Simulation summary

Q: What does HSE06+D3 give for HgCdTe2 (Pbam)?
A: The calculated Eg is 0.99 eV.

Task: estimate the HSE06 hybrid DFT result for substitutional Cl on the S site (site 2 of 5) in Pb8S5Se3 (Pm) (1 in 10) (remark: doubtful: it includes the strain energy of another functional's geometry).
Answer: substitutional energy 0.00 eV

Task: estimate the r2SCAN meta-GGA result for Al on Hf's site next to Mg on Hf's site in monoclinic HfO2 (P21/c) (remark: the host may rearrange around Al_Hf–Mg_Hf(-1)).
Answer: binding energy (energy released on pairing) for (Al_Hf–Mg_Hf)[1−] formed from Al_Hf[1−] + Mg_Hf[0] 1.07 eV

Task: estimate the r2SCAN meta-GGA result for Fe hopping between interstitial positions in rutile TiO2 (triply positive, unpaired electrons: 3) (remark: The test that the top is a first-order saddle didn't settle; If the spin changes on the way, to 5 unpaired electrons, the barrier in r2SCAN could be as low as 0.20 eV; In HSE06 the form with 5 unpaired electrons is 0.30 eV lower, and its own barrier is 0.24 eV).
Answer: barrier to migration in the [0 0 1] direction 0.79 eV and upper limit of the migration energy for three-dimensional diffusion 1.86 eV

Task: estimate the HSE06 hybrid DFT result for Nb on Mo's site next to Se on S's site in 2H-MoS2 (P63/mmc).
Answer: binding energy (energy released on pairing) for (Nb_Mo–Se_S)[1−] formed from Nb_Mo[1−] + Se_S[0] -0.04 eV

Q: What does HSEsol give for alpha-TiCr2 (-3% biaxial strain in the (001) plane)?
A: The average volume per atom is 12.3 Å3/atom.
In experiments on unstrained TiCr2 (P63/mmc), the volume is 14.05 Å³/atom (diffraction).

Q: What does HSE06 hybrid DFT give for the (11-1) surface of Ag2Ga2Te3S (C2) (ending in Ag over Te, from the bulk band edges)?
A: The surface electron affinity (EA) is 4.12 eV.

Q: What does anisotropic Eliashberg theory in r²SCAN give for anti-Th3P4-type Pr4As3?
A: The superconducting transition temperature from anisotropic Eliashberg theory with the r2SCAN functional is 6.3 K.

Task: estimate the r²SCAN with HSE06 band edges result for interstitial W in Ag2W2O7 (P-1) (remark: further charges may be stable).
Answer: number of unpaired spins in charge state +6 0.00, number of unpaired spins in charge state +5 1, number of unpaired spins in charge state +4 2, number of unpaired spins in charge state +3 1, number of unpaired spins in charge state +1 1 and number of unpaired spins in charge state 0 0.00

Q: What does r2SCAN meta-GGA give for LiCa2TcN4 (Pmn21)?
A: The hole eff. mass (b direction) is 4.7 m_e, the mh* along c is 6.8 m_e and the a-axis hole effective mass is 11 m_e.

Task: estimate the r2SCAN meta-GGA result for YAgO2 (Pnma).
Answer: a-axis hole effective mass 0.77 m_e, mh* along c 1.2 m_e and hole eff. mass (b direction) 6.8 m_e

Task: estimate the vdW-DF2 result for substitutional Pt on the Au site in Nb6RhAu (Pm-3) (1 in 4).
Answer: electronic density of states near the Fermi level (within about 0.4 eV) 1.069 states/eV per atom